Calculated properties

[r2SCAN, for the best-conducting or the mean polarisation] PdAu2Al6 in No. 71: energy of the lowest plasmon for the best-conducting or the mean polarisation = 2.46 eV
[G0W0 from r2SCAN] Sb2Se2S in No. 62, start: r²SCAN: least direct gap by G0W0 from r2SCAN = 1.69 eV, excess of the least direct gap over the band gap by G0W0 from r2SCAN = 0.08 eV; vs measured: Sb2Se2S (alloy, Pnma): band gap = 1.25 eV (nanostructure, optical absorption)
[r2SCAN+rVV10] mercurous sulphate in No. 5: volume = 16 Å³/atom; vs measured: Hg2SO4 (P2/c): volume = 16.59 Å³/atom (295 K, diffraction)
[DFT-r2SCAN] LiPbCl3 in No. 161: formation energy = -1.6 eV/atom
[DFT-r2SCAN] LiPdGa in No. 216: width of the hyperbolic range of photon energy = 0.00 eV, chroma C* = 11, lightness L* = 90, redness a* = -4, yellowness b* = 10, least plasma energy over polarisations = 6.69 eV
[DFT-HSE06] Li3Be2O2F3 in No. 164: calculated band gap = 9.5 eV
[DFT-r2SCAN] MnVF6 in No. 148: largest atomic moment = 4.03 μB, lead of parallel spins over the best other order = 6 meV per magnetic atom
[DFT-r2SCAN] thiospinel CuV2S4: net magnetic moment = 0.4 μB/atom
[r2SCAN+rVV10] Co3NiH2 in No. 164: density = 8.51 g/cm³, cohesive energy = 4.05 eV/atom, states at Fermi level = 0.551 per eV per atom
[DFT-PBEsol] Nb2TaCN2 in No. 156: lowest optical phonon at the zone centre (negative if imaginary) = 135.8 cm⁻¹, resistivity from phonons at 300 K (in the basal plane) = 14.15 μΩ cm, resistivity from phonons at 300 K (along c) = 61.89 μΩ cm, electron-phonon coupling constant λ = 0.268, electrons' mean free path at 300 K = 7.912 nm
[PBE+D3(BJ)] trigonal antimony(III) iodide, two-dimensional structure, 3-layer: cleavage energy = 0.2 J/m2
[DFT-r2SCAN] half-Heusler zirconium nickel stannide in No. 216: calculated band gap = 0.6 eV; vs measured: band gap = 0.45 eV (half-Heusler, single crystal, optical reflectivity with Kramers-Kronig analysis)
[DFT-PBEsol] Hf2ZrC2N in No. 156: bulk modulus = 255 GPa
[r2SCAN+rVV10] RbBBrF3 in No. 31: calculated least direct gap = 5.81 eV
[DFT-PBEsol] Ga4AsSb3 subjected to a strain of +0.3%: energy above the binaries = 22.1 meV per atom
[PET-OMAD-S (machine-learned potential)] HfAu2Ga in No. 225: lowest optical phonon at the zone centre (negative if imaginary) = 85.99 cm⁻¹
[DD-r2SCANH with spin-orbit coupling] Ga4GeSiS4 in R3m: excess of the least direct gap over the band gap by DD-r2SCANH = 0.00 eV
[DFT-r2SCAN] Na2NiSe2 in No. 36: electronic permittivity by r2SCAN = 7.22
[r2SCAN+U] RbKCoO3 in No. 11: volume = 19 Å³/atom
[DFT-PBE] CsTeF7 in No. 63: calculated least direct gap = 2.87 eV
[DFT-r2SCAN] ZrCuSn in No. 62: formation energy = -0.4 eV/atom
[AM05] hcp magnesium metal (remark: doubtful): density of states within about 0.4 eV of the Fermi level = 0.372 states/eV per atom
[r2SCAN+rVV10] SrScSbTe in No. 123: density = 5.15 g/cm³, energy above competing phases = 252 meV/atom, cohesive energy = 4.20 eV/atom, states at Fermi level = 0.03 per eV per atom
[a constant relaxation time in r2SCAN with spin-orbit coupling] Cs3VSe4 in No. 217: Seebeck coefficient with 10²¹ electrons per cm³ at 600 K from the bands alone = -111 μV/K, Seebeck coefficient with 10²¹ holes per cm³ at 600 K from the bands alone = 140 μV/K